Q: What does DFT-r2SCAN give for monoclinic intermetallic Sr5Ir2Ga5 in #12?
A: The calculated energy gap is 0.00 eV.

Q: What does DFT-HSE06 give for rhombohedral PuPtH6 (plutonium platinum hydride) in #166?
A: The calculated energy gap is 0.00 eV.

Task: estimate the DFT-HSE06 result for tetragonal CsKRb2Mg4P4 in #107 (+1% isotropic strain within the (100) plane).
Answer: calculated energy gap 2.18 eV

Task: estimate the WC result for monoclinic LuInSc2Tl4Se8 in #12 (at p = 2 GPa).
Answer: calculated energy gap 0.00 eV

Q: What does DFT-HSE06 give for Y2BiFeO7 in Imma?
A: The calculated energy gap is 1.93 eV.

Task: estimate the TM result for monoclinic Pt3Si.
Answer: calculated energy gap 0.00 eV

Task: estimate the DFT-r2SCAN result for MoCo2 in Immm (+2% biaxial strain in the (001) plane).
Answer: calculated energy gap 0.00 eV

Q: What does DFT-r2SCAN give for orthorhombic Na3LiP2O7 in #20?
A: The calculated energy gap is 5.82 eV.

Q: What does DFT-HSE06 give for monoclinic intermetallic VCr4Ga in #12?
A: The calculated energy gap is 0.00 eV.

Task: estimate the r2SCAN+rVV10 result for monoclinic KNaCu6S4 (potassium sodium copper sulfide) in #12.
Answer: calculated energy gap 0.68 eV

Task: estimate the DFT-r2SCAN result for orthorhombic intermetallic Mg2ZnGa5 in #55.
Answer: calculated energy gap 0.00 eV

Q: What does DFT-HSE06 give for Y4TaN5 in I4?
A: The calculated energy gap is 0.00 eV.

Q: What does DFT-HSE06 give for chalcopyrite MgSiP2?
A: The calculated energy gap is 1.96 eV.
Experiment gives MgSiP2 (I-42d) a band gap of 2.34 eV (chalcopyrite, UV-vis-NIR transmittance).

Q: What does DFT (LDA) give for orthorhombic PbS2 (lead sulfide) in #58?
A: The calculated energy gap is 0.31 eV.

Task: estimate the r2SCAN+rVV10 result for C12H22N2O3S in Pc.
Answer: calculated energy gap 3.78 eV

Q: What does DFT-HSE06 give for tetragonal NaAcOSe in #129?
A: The calculated energy gap is 3.45 eV.